{"formula": "orthorhombic ruthenium tetraphosphide", "sg": "C222_1, no. 20", "expt.": "RuP4 (P-1): volume = 15.44 Å³/atom (diffraction)", "xc": "MACE-MPA-0 (machine-learned potential)", "average volume per atom [Å³/atom]": 15.6}
{"formula": "orthorhombic Hf3NbCN3", "sg": "Amm2, no. 38", "xc": "TM", "average volume per atom [Å³/atom]": 11.5}
{"formula": "orthorhombic yttrium rhodium phosphide (Y3Rh4P4)", "sg": "Immm, no. 71", "xc": "r2SCAN", "worst-axis ρ0λ [×10⁻¹⁶ Ω m²]": 42.7}
{"formula": "orthorhombic magnesium hafnium nitride (MgHf4N5)", "sg": "Immm, no. 71", "case": "lattice parameters set to MgTi4N5 values", "xc": "MS-PBEl", "N(E) within ~0.2 eV of EF [states/eV per atom]": 0.176}
{"formula": "4H-carborundum", "sg": "P6_3mc, no. 186", "case": "As_Si–Mg_Si complex", "xc": "HSE06", "(+1/0) defect level above the top of the valence band [eV]": 0.34, "(+1/0) defect level below the bottom of the conduction band [eV]": 2.80, "(0/-1) defect level above the top of the valence band [eV]": 0.78, "(0/-1) defect level below the bottom of the conduction band [eV]": 2.36}
{"formula": "tetragonal lithium scandium tetrafluoride", "sg": "I4_1/a, no. 88", "case": "for T = 300 K", "xc": "r2SCAN", "median mean free path (MFP) of heat-conducting phonons [nm]": 11, "v_median of heat-carrying phonons [km/s]": 3.2, "median relaxation time τ of the heat carriers [ps]": 3.3}
{"formula": "monoclinic Li2HPO3·H2O", "sg": "P2_1/c, no. 14", "case": "V_O center, 4e site (0.11, 0.51, 0.9), in equilibrium with the decomposition products of the host", "xc": "r2SCAN+rVV10 with HSE06 band edges", "remark": "further charges may be stable", "energy of formation for net charge +2 with the electron chemical potential at the VBM [eV]": -3.27, "energy of formation for net charge +1 with the electron chemical potential at the VBM [eV]": -0.53, "energy of formation for net charge 0 with the electron chemical potential at the VBM [eV]": 2.02, "energy of formation for net charge -1 with the electron chemical potential at the VBM [eV]": 8.51, "energy of formation for net charge -2 with the electron chemical potential at the VBM [eV]": 13.54}
{"formula": "cubic IrAsTe", "sg": "P2_13, no. 198", "xc": "r2SCAN", "average volume per atom [Å³/atom]": 19.9}